DFT results

La3Pd2CuIn3 [P-62m]
functional: r2SCAN meta-GGA
ρ (I ∥ a) at 300 K: 90 μΩ-cm
ρc(300 K): 27 μΩ-cm

FeIr3 [Pm-3m]
functional: DFT (PBEsol)
ρ (I ∥ a) at 300 K: 18 μΩ-cm
ρc(300 K): 26 μΩ-cm

Fe5Ni4 [I4/mmm]
functional: DFT (PBEsol)
ρ (I ∥ a) at 300 K: 3.1 μΩ-cm
ρc(300 K): 3.0 μΩ-cm

TmPt2Sn [P63/mmc]
functional: r2SCAN meta-GGA
ρ (I ∥ a) at 300 K: 13 μΩ-cm
ρc(300 K): 38 μΩ-cm

ScMn2Si2 [I4/mmm]
functional: DFT (PBEsol)
ρ (I ∥ a) at 300 K: 30 μΩ-cm
ρc(300 K): 32 μΩ-cm

SmCuCd [P-62m]
functional: r2SCAN meta-GGA
ρ (I ∥ a) at 300 K: 51 μΩ-cm
ρc(300 K): 26 μΩ-cm

TaMn2B4 [Immm]
functional: DFT (PBEsol)
ρ (I ∥ a) at 300 K: 11 μΩ-cm
ρc(300 K): 16 μΩ-cm

V6C5 [P3112]
functional: DFT (PBEsol)
ρ (I ∥ a) at 300 K: 48 μΩ-cm
ρc(300 K): 85 μΩ-cm

Hf3Cu4Si2 [P-62m]
functional: PBEsol+SOC
ρ (I ∥ a) at 300 K: 60 μΩ-cm
ρc(300 K): 59 μΩ-cm

La2RhN3 [Immm]
functional: r2SCAN meta-GGA
ρ (I ∥ a) at 300 K: 120 μΩ-cm
ρ (I ∥ b) at 300 K: 6.4 μΩ-cm
ρc(300 K): 180 μΩ-cm

Bi2AsTe [R-3m]
functional: PBEsol+SOC
ρ (I ∥ a) at 300 K: 25 μΩ-cm
ρc(300 K): 38 μΩ-cm

Sc3In2Al [P4/mmm]
functional: DFT (PBEsol)
ρ (I ∥ a) at 300 K: 25 μΩ-cm
ρc(300 K): 48 μΩ-cm

YIrAl5 [P4/mmm]
functional: r2SCAN meta-GGA
ρ (I ∥ a) at 300 K: 9.8 μΩ-cm
ρc(300 K): 25 μΩ-cm

TiNiSi-type MnNiSi
functional: DFT (PBEsol)
ρ (I ∥ a) at 300 K: 26 μΩ-cm
ρ (I ∥ b) at 300 K: 23 μΩ-cm
ρc(300 K): 32 μΩ-cm

Sr2Ca2Mg [I4/mmm]
functional: r2SCAN meta-GGA
ρ (I ∥ a) at 300 K: 22 μΩ-cm
ρc(300 K): 23 μΩ-cm

Y2Fe17C3 [R-3m]
functional: DFT (PBEsol)
ρ (I ∥ a) at 300 K: 100 μΩ-cm
ρc(300 K): 84 μΩ-cm

IrO2 [P42/mnm]
functional: PBEsol+SOC
ρ (I ∥ a) at 300 K: 11 μΩ-cm
ρc(300 K): 17 μΩ-cm
experiment: resistivity = 28 μΩ cm (rutile, single crystal, in the basal plane, 300 K, resistivity), resistivity = 49 μΩ cm (rutile, single crystal, along c, 300 K, resistivity)

Sr3Pd7B2 [R-3m]
functional: r2SCAN meta-GGA
ρ (I ∥ a) at 300 K: 34 μΩ-cm
ρc(300 K): 13 μΩ-cm

Sr2Pd6As3 [P-62m]
functional: r2SCAN meta-GGA
ρ (I ∥ a) at 300 K: 31 μΩ-cm
ρc(300 K): 22 μΩ-cm